compound  space group  case  experimental value  functional  result
bcc tantalum  -  +2% equibiaxial strain in (001)  unstrained Ta (Im-3m): volume 18.01 Å³/atom (diffraction)  DFT-PBEsol  average volume per atom 18.0 Å3/atom
WS2 (tungsten disulfide)  P6_3/mmc, No. 194  sheet, 2L  -  rVV10  cleaving energy 0.49 J/m^2
Ba2BiScO6  Fm-3m, No. 225  -  -  DFT (r2SCAN)  crystal density 7.04 g/cm^3; energy relative to competing phases -98 meV/atom; cohesive energy Ec 5.42 eV per atom
InAl2SbAs2  I-4m2, No. 119  -  -  PET-OMat-S+D3(BJ) (machine-learned potential)  formation energy from the elements -0.19 eV per atom